Calculated properties

| compound | symmetry | case | theory | remark | result | measured |
|---|---|---|---|---|---|---|
| rubidium hydrogen selenate | P1 | - | r²SCAN | - | refractive index n for polarisation along θ = 90° from z, φ = 92° from x 1.514; refractive index n for polarisation along θ = 6° from z, φ = −2° from x 1.530; refractive index n for polarisation along θ = 84° from z, φ = −178° from x 1.573 | - |
| VNi4Pt | F-43m | - | r²SCAN | - | V/N 11.6 Å³ per atom | - |
| TlCuMg17Cd5S24 | P1 | - | r2SCANh | - | theoretical band gap in the presence of spin-orbit coupling 1.76 eV | - |
| ScMgAu | P-62m | - | r²SCAN | - | elastic tensor component C11 110 GPa; elastic tensor component C12 73.3 GPa; elastic tensor component C13 79.1 GPa; elastic tensor component C33 93.5 GPa; elastic tensor component C44 48.7 GPa | - |
| La3Ru2Sn3 | C2/m | - | r²SCAN | - | length of lattice vector a 16.82 Å; cell parameter along the b axis 4.827 Å; unit cell dimension c 5.195 Å; crystal density 7.763 g/cm3; mean NN distance 2.839 Å; conventional unit-cell parameter β 98.48 ° | - |
| Sr3Te2S | I4/mmm | substitutional N impurity at the Te site (NTe) | r2SCAN+rVV10 with HSE06 band edges | - | emission linewidth at room temperature for electron capture by the 0 charge state 0.46 eV | - |
| BaP2 | P2_1/c | - | r2SCAN+rVV10 shifted to the HSE06 gap | - | theoretical absorption onset relative to the band gap 0.38 eV; optical absorption edge at 10 μm⁻¹ (direct transitions only) 1.99 eV; direct contribution to the absorption coefficient at 589 nm 16 per μm; maximum theoretical PV efficiency for a 0.5-micrometer-thick absorber (direct absorption only) 25.5 % | - |
| Ga-1212 (Sr2YCu2GaO7) | - | - | r²SCAN | - | net spin moment 0.00 Bohr magnetons per atom | - |
| NaNiFeF6 | P-31c | - | r2SCAN+U | - | average nickel spin moment with its induced spin polarisation included 2 Bohr magnetons; average iron spin moment with its induced spin polarisation included 5 Bohr magnetons | - |
| Fe5B2P | I4/mcm | (101) surface, ending in Fe over B | r²SCAN | - | electron work function 4.42 eV | - |
| Li2MgCoCl6 | R3 | - | r2SCAN+U | - | energy separation to the next valence band of the same spin 0.06 eV | - |
| CuBiW2O8 | P1 | - | r²SCAN | - | V/N 13.3 Å³ per atom | volume 13.12 Å³/atom (diffraction) |
| Y4MgS7 | Cm | - | r²SCAN | - | elastic tensor component C11 126 GPa; elastic tensor component C12 42.5 GPa; elastic tensor component C13 55.8 GPa; elastic tensor component C22 162 GPa; elastic tensor component C23 45.0 GPa; elastic tensor component C33 122 GPa | - |
| ordered Zr0.1875Ti0.8125 | Amm2 | - | r²SCAN | - | K0 110 GPa | - |
| CaMgGe2P4 | I-4 | - | PBEsol | doubtful: it relaxed to a cell whose proportions differ from the given one's by over 8% | theoretical lowest direct band-gap energy E_dir 0.572 eV | - |
| MnFeB | Fmmm | - | revTPSS | - | crystal density 7.70 g/cm3; DOS(EF) 0.83 per eV per atom | - |